{"formula": "CoFe6Mn", "sg": "P4/mmm, No. 123", "xc": "SevenNet-l3i5 (machine-learned potential)", "formation energy per atom [eV atom⁻¹]": -0.04}
{"formula": "AlPdLi2", "sg": "F-43m, No. 216", "xc": "DFT-r2SCAN", "formation energy per atom [eV atom⁻¹]": -0.51}
{"formula": "Pd3Pt4Cr", "sg": "I4/mmm, No. 139", "xc": "DFT-PBEsol", "formation energy per atom [eV atom⁻¹]": -0.13}
{"formula": "Ni3Ti", "sg": "P21/m, No. 11", "xc": "MACE-MPA-0 (machine-learned potential)", "formation energy per atom [eV atom⁻¹]": -0.41, "lab value": "Ni3Ti (P63/mmc): formation enthalpy -168.8 kJ/mol (298 K, direct synthesis calorimetry)"}
{"formula": "monoclinic potassium chlorate", "xc": "rVV10", "formation energy per atom [eV atom⁻¹]": -0.83, "lab value": "formation enthalpy -397.7 kJ/mol (298.15 K, National Bureau of Standards evaluation of thermochemical measurements)"}
{"formula": "SnS1.487O0.513", "sg": "P-3m1", "case": "random alloy", "xc": "r2SCAN+rVV10", "formation energy per atom [eV atom⁻¹]": -0.78}
{"formula": "MoSc5N6", "sg": "C2/m, No. 12", "xc": "DFT-r2SCAN", "formation energy per atom [eV atom⁻¹]": -1.91}
{"formula": "cubic PtBaAs", "xc": "r2SCAN+rVV10", "formation energy per atom [eV atom⁻¹]": -1.15}
{"formula": "Cu2Ni4Co", "sg": "C2/m, No. 12", "xc": "DFT-r2SCAN", "formation energy per atom [eV atom⁻¹]": 0.04}
{"formula": "Sn2TiO6", "sg": "P42/mnm, No. 136", "xc": "r2SCAN+rVV10", "formation energy per atom [eV atom⁻¹]": -2.40}
{"formula": "Co3Ta2", "sg": "Fdd2, No. 43", "xc": "mBEEF", "remark": "doubtful: it includes the strain energy of another functional's geometry", "formation energy per atom [eV atom⁻¹]": -0.13}
{"formula": "AlNaH2", "sg": "Cmcm, No. 63", "xc": "PET-OMat-S (machine-learned potential)", "formation energy per atom [eV atom⁻¹]": -0.12}
{"formula": "ordered Ge0.75Si0.25O2", "sg": "P21/c, No. 14", "xc": "DFT-r2SCAN", "formation energy per atom [eV atom⁻¹]": -2.06}
{"formula": "ZnTi", "sg": "Cmmm, No. 65", "xc": "TPSS", "formation energy per atom [eV atom⁻¹]": -0.22}
{"formula": "GaLiSi2As4", "sg": "I-4, No. 82", "xc": "r2SCANh", "formation energy per atom [eV atom⁻¹]": -0.34}
{"formula": "GaIn2As3", "sg": "Cmc21, No. 36", "xc": "DFT-PBEsol", "formation energy per atom [eV atom⁻¹]": -0.21}
{"formula": "antiperovskite Rb3AuO", "sg": "Pm-3m", "xc": "r2SCAN+rVV10", "formation energy per atom [eV atom⁻¹]": -0.74}
{"formula": "scheelite-type CaMoO4", "sg": "I41/a", "xc": "SCAN", "formation energy per atom [eV atom⁻¹]": -2.77, "lab value": "formation enthalpy -1545 kJ/mol (298.15 K, solution calorimetry and solubility)"}
{"formula": "InCs3S3", "sg": "C2/m, No. 12", "xc": "r2SCAN+rVV10", "formation energy per atom [eV atom⁻¹]": -1.32}
{"formula": "CeSrRb2O4", "sg": "P2/m, No. 10", "xc": "DFT-r2SCAN", "formation energy per atom [eV atom⁻¹]": -2.68}
{"formula": "AgHfSi", "sg": "P-6m2, No. 187", "xc": "DFT-r2SCAN", "formation energy per atom [eV atom⁻¹]": -0.22}
{"formula": "Hf5Zn5Lu2F36", "sg": "P-1, No. 2", "xc": "PBE0", "formation energy per atom [eV atom⁻¹]": -3.53}
{"formula": "IrSr2BaO6", "sg": "P21/c, No. 14", "xc": "DFT-r2SCAN", "formation energy per atom [eV atom⁻¹]": -2.22}
{"formula": "beta-AuTi3", "sg": "Pm-3n, No. 223", "xc": "rSCAN", "remark": "doubtful: it includes the strain energy of another functional's geometry", "formation energy per atom [eV atom⁻¹]": -0.39}
{"formula": "Ag4Mg3", "sg": "R-3, No. 148", "xc": "DFT-r2SCAN", "formation energy per atom [eV atom⁻¹]": -0.17}
{"formula": "Ga2CdGeAs4", "sg": "I-42m, No. 121", "xc": "PET-OMat-S+D3(BJ) (machine-learned potential)", "formation energy per atom [eV atom⁻¹]": -0.14}
{"formula": "TaTiCN", "sg": "C2/m, No. 12", "xc": "DFT-PBEsol", "formation energy per atom [eV atom⁻¹]": -1.22}
{"formula": "PtTe", "sg": "R-3m, No. 166", "xc": "RPBE", "formation energy per atom [eV atom⁻¹]": -0.32}
{"formula": "ordered Mg0.5Zn0.5S", "sg": "P3m1, No. 156", "xc": "rMS-RPBEl", "formation energy per atom [eV atom⁻¹]": -1.05}
{"formula": "Fe6NiRh4Ga", "sg": "I-4m2", "xc": "DFT-r2SCAN", "formation energy per atom [eV atom⁻¹]": -0.27}
{"formula": "Hg4Mg2Se3S3", "sg": "P1, No. 1", "xc": "DFT-r2SCAN", "formation energy per atom [eV atom⁻¹]": -0.68}
{"formula": "TaWNb2C4", "sg": "Cm, No. 8", "xc": "DFT-PBEsol", "formation energy per atom [eV atom⁻¹]": -0.22}